## Ba3MoN4 (Pbca)
r2SCAN, harmonic, at constant volume results
constant-volume heat capacity at 298 K (r2SCAN, harmonic approximation): 164.8 J/(mol K)

## La3Rh2Zn2Si4 (Immm)
DFT-r2SCAN results
hull distance: 90 meV/atom
cohesive energy: 4.84 eV per atom
D(E_F): 0.51 per eV per atom
bare electronic specific heat coefficient γ: 13.3 mJ/(mol K²)
mass density: 6.44 g/cm3

## Y2FeGa6, thin film exposing the (111) face, about 15 Å thick (on the ordered crystal's own axes), with Al for the outermost Ga
PBEsol+DMFT results
remark: doubtful: the result may have an error that comes from the set-up or the analysis
electronic heat capacity coefficient: 43.632 mJ/(mol K²)

## RbNiUS3 (Cmcm)
DFT-r2SCAN results
hull distance: 0.0 meV/atom
cohesive energy: 4.77 eV per atom
D(E_F): 0.26 per eV per atom
bare electronic specific heat coefficient γ: 3.72 mJ/(mol K²)
mass density: 5.44 g/cm3
SOC-corrected formation energy: -1.490 eV per atom

## La2NiIr4Ga3 (P-4m2)
DFT-r2SCAN results
hull distance: 66 meV/atom
cohesive energy: 5.63 eV per atom
D(E_F): 0.56 per eV per atom
bare electronic specific heat coefficient γ: 13.1 mJ/(mol K²)
mass density: 11.82 g/cm3
SOC-corrected formation energy: -0.664 eV per atom

## Ag3Ni2O4 (P63/mmc)
r2SCAN+U results
hull distance: 20 meV/atom
D(E_F): 0.39 per eV per atom
bare electronic specific heat coefficient γ: 8.28 mJ/(mol K²)
mass density: 7.95 g/cm3

## Sr3LaRhO6 (R-3c)
DFT-r2SCAN results
phonon contribution to the entropy (T = 50 K): 19 J/(mol K)
phonon contribution to the entropy (T = 100 K): 73 J/(mol K)
phonon contribution to the entropy (T = 200 K): 182 J/(mol K)
phonon contribution to the entropy (T = 298 K): 268 J/(mol K)
phonon contribution to the entropy (T = 600 K): 443 J/(mol K)
phonon contribution to the entropy (T = 1000 K): 580 J/(mol K)

## amorphous SiO2-TiO2 (molar ratio 95:5)
r2SCAN+rVV10 results
remark: a learned potential made the glass; the cells have voids
vibrational entropy at 300 K: 1.70 k_B per atom
zero-point vibrational energy (ZPVE): 104 meV/atom

## CaAu2Zn9 (I4_1/amd)
DFT-r2SCAN results
hull distance: 6 meV/atom
cohesive energy: 2.13 eV per atom
D(E_F): 0.30 per eV per atom
bare electronic specific heat coefficient γ: 8.4 mJ/(mol K²)
mass density: 8.66 g/cm3
SOC-corrected formation energy: -0.290 eV per atom

## LaCu2Al4 (Pnma)
DFT-r2SCAN results
hull distance: 16 meV/atom
cohesive energy: 4.16 eV per atom
D(E_F): 0.27 per eV per atom
bare electronic specific heat coefficient γ: 4.48 mJ/(mol K²)
mass density: 5.00 g/cm3

## Co4Al3Ni (Immm), on the lattice of Co4Pt3Ni
PBEsol+DMFT results
electronic heat capacity coefficient: 63.296 mJ/(mol K²)

## ZrTi2Fe3 (P4/mmm), (110) surface, 8.4 Å film
PBEsol+DMFT results
electronic heat capacity coefficient: 22.482 mJ/(mol K²)

## CaLaPd4Ga2 (P-6m2)
DFT-r2SCAN results
hull distance: 46 meV/atom
cohesive energy: 4.32 eV per atom
D(E_F): 0.47 per eV per atom
bare electronic specific heat coefficient γ: 8.88 mJ/(mol K²)
mass density: 7.74 g/cm3

## amorphous W79Si21 (at.%)
DFT-r2SCAN results
remark: a learned potential made the glass; some cells are partly ordered
total DOS at the Fermi level: 0.56 per eV per atom
bare band specific-heat coefficient γ_b: 1.6 ×10⁻⁴ k_B/K per atom

## Zn2Si2AsP3 (C2)
DFT-r2SCAN results
isochoric molar heat capacity at 50 K: 33.6 J/(mol K)
isochoric molar heat capacity at 100 K: 82.4 J/(mol K)
isochoric molar heat capacity at 200 K: 144.0 J/(mol K)
isochoric molar heat capacity at 298 K: 169.6 J/(mol K)
isochoric molar heat capacity at 600 K: 191.2 J/(mol K)
isochoric molar heat capacity at 1000 K: 196.8 J/(mol K)

## Er6Ni2Ga (Immm)
DFT-r2SCAN results
hull distance: 0.0 meV/atom
D(E_F): 0.78 per eV per atom
bare electronic specific heat coefficient γ: 16.47 mJ/(mol K²)
mass density: 9.39 g/cm3

## YSc2HfP4 (P2/m)
DFT-r2SCAN results
hull distance: 26 meV/atom
cohesive energy: 5.68 eV per atom
D(E_F): 0.20 per eV per atom
bare electronic specific heat coefficient γ: 3.76 mJ/(mol K²)
mass density: 5.14 g/cm3
SOC-corrected formation energy: -1.665 eV per atom

## Ir2CoPdSi2 (P3m1)
PBEsol+DMFT results
electronic heat capacity coefficient: 26.100 mJ/(mol K²)

## Pd2Cu5Zn (Pbam)
DFT-r2SCAN results
hull distance: 16 meV/atom
cohesive energy: 3.84 eV per atom
D(E_F): 0.22 per eV per atom
bare electronic specific heat coefficient γ: 4.16 mJ/(mol K²)
mass density: 9.84 g/cm3

## CoNiCuAl3 (P4mm)
PBEsol+DMFT results
electronic heat capacity coefficient: 9.834 mJ/(mol K²)

## Ca2Au3Ga2 (C2/m)
DFT-r2SCAN results
hull distance: 89 meV/atom
cohesive energy: 3.51 eV per atom
D(E_F): 0.45 per eV per atom
bare electronic specific heat coefficient γ: 7.42 mJ/(mol K²)
mass density: 9.21 g/cm3
SOC-corrected formation energy: -0.646 eV per atom

## CaHfNi2 (P4/mmm)
DFT-r2SCAN results
hull distance: 114 meV/atom
cohesive energy: 4.70 eV per atom
D(E_F): 0.59 per eV per atom
bare electronic specific heat coefficient γ: 5.60 mJ/(mol K²)
mass density: 7.79 g/cm3
SOC-corrected formation energy: -0.267 eV per atom

## Ta3NbSn (C2/c)
DFT-r2SCAN results
hull distance: 113 meV/atom
cohesive energy: 6.73 eV per atom
D(E_F): 0.76 per eV per atom
bare electronic specific heat coefficient γ: 8.90 mJ/(mol K²)
mass density: 13.42 g/cm3
SOC-corrected formation energy: -0.019 eV per atom

## ZrTiSn (P-62m)
PBEsol+DMFT results
electronic heat capacity coefficient: 5.496 mJ/(mol K²)

## La3Ga5O12 (Ia-3d)
DFT-r2SCAN results
isochoric molar heat capacity at 50 K: 54 J/(mol K)
isochoric molar heat capacity at 100 K: 158 J/(mol K)
isochoric molar heat capacity at 200 K: 314 J/(mol K)
isochoric molar heat capacity at 298 K: 392 J/(mol K)
isochoric molar heat capacity at 600 K: 466 J/(mol K)
isochoric molar heat capacity at 1000 K: 486 J/(mol K)

## Co2HfSi2 (I4/mmm)
PBEsol+DMFT results
electronic heat capacity coefficient: 7.695 mJ/(mol K²)

## Zr3TaN (Pm-3m)
DFT (LDA) results
softest optical mode frequency at q = 0 (negative if unstable): 131.6 1/cm
mean coefficient of linear thermal expansion at T = 300 K: 5.071 10⁻⁶/K
thermodynamic Grüneisen parameter γ_th at 300 K: 1.248
C_p(300 K): 111.75 J/(mol K)
entropy S at T = 298.15 K: 153.30 J/(mol K)

## Ni4Be8Si (I4/m)
r2SCAN, harmonic, at constant volume results
constant-volume heat capacity at 298 K (r2SCAN, harmonic approximation): 242 J/(mol K)

## perovskite BaZrS3, element: Ba
r2SCAN, harmonic, at constant volume results
constant-volume heat capacity at 298 K (r2SCAN, harmonic approximation): 116.0 J/(mol K)
lab value: heat capacity 125.6 J/(mol K) (powder, 298.15 K, low-temperature calorimetry)

## amorphous B0.64Si0.19Al0.17O1.48N0.08
r2SCAN+rVV10 results
remark: a learned potential made the glass
vibrational entropy at 300 K: 1.61 k_B per atom
zero-point vibrational energy (ZPVE): 119 meV/atom

## WCo4Al (F-43m)
PBEsol+DMFT results
electronic heat capacity coefficient: 31.128 mJ/(mol K²)

## ScMgIn (P63/mmc)
DFT-r2SCAN results
hull distance: 4 meV/atom
cohesive energy: 3.10 eV per atom
D(E_F): 0.67 per eV per atom
bare electronic specific heat coefficient γ: 4.71 mJ/(mol K²)
mass density: 4.58 g/cm3